Calculated properties

Crystal; Space group; System; Theory; Mean atomic volume [Å³/atom]; expt.
potassium tantalum selenide (KTaSe3); P6_3mc; -; r2SCAN+rVV10; 27.6; -
delafossite CuRhO2; R-3m; -; PBEsol; 11.5; volume = 11.71 Å³/atom (diffraction)
cadmium mercury selenide (CdHgSe2); P-4m2; -; LDA; 27.8; -
K3Na5S4; P-43m; -; PBEsol; 26.9; -
Nd2NiZn4Ga4; P4/mmm; -; PBE; 19.3; -
PrSbTe; P4/nmm; -; r2SCAN; 30.8; -
sodium palladium sulfide (Na2Pd3S4); Fmmm; -; r2SCAN+rVV10; 20.2; -
calcium magnesium molybdenum oxide (Ca2MgMoO6); P2_1/c; -; r2SCANh; 11.4; -
rubidium molybdenum nitride (RbMoN2); R-3m; no spin; PBE; 13.9; -
hawleyite (CdS); -; +3% biaxial strain in the (001) plane; PBEsol; 25.1; unstrained CdS (F-43m): volume = 24.81 Å³/atom (diffraction)
strontium lead lutetium oxide (SrPbLu2O6); R3; -; r2SCAN; 14.4; -
KBaN; F-43m; -; r2SCAN; 24.4; -
osmium selenide (OsSe2); P4_2/mnm; -; optB88-vdW; 21.2; OsSe2 (Pa-3): volume = 17.52 Å³/atom (diffraction)
chernovite-(Y) (YAsO4); -; -; PBEsol; 13.2; volume = 12.40 Å³/atom (diffraction)
NaPCO; R3m; -; LAK; 19.6; -
δ-NbH2; -; -1.2% uniaxial strain along [001]; PET-OMat-S (machine-learned potential); 8.0; unstrained NbH2 (Fm-3m): volume = 7.92 Å³/atom (diffraction)
lithium nickel silicide (Li2NiSi3); R-3m; -; r2SCAN; 13.4; -
sodium gold fluoride (NaAuF2); R-3m; -; r2SCAN+rVV10; 14.5; -
rubidium gold chloride (Rb2AuCl); P4/mmm; -; r2SCAN; 32.8; -
Sr3SnSe4; R3m; -; r2SCAN+rVV10; 30.1; -
rock-salt CaS; Fm-3m; +1.5% biaxial strain in the (001) plane; PBEsol; 22.9; unstrained CaS (Fm-3m): volume = 23.03 Å³/atom (diffraction)
NaSrAs; Pnma; -; HSE06+D3; 25.3; NaSrAs (P-62m): volume = 27.04 Å³/atom (diffraction)
rutile OsO2; -; -; PBE; 10.8; volume = 10.75 Å³/atom (diffraction)
potassium cobalt palladium fluoride (K2CoPdF6); P2_1/m; -; PBE; 15.0; -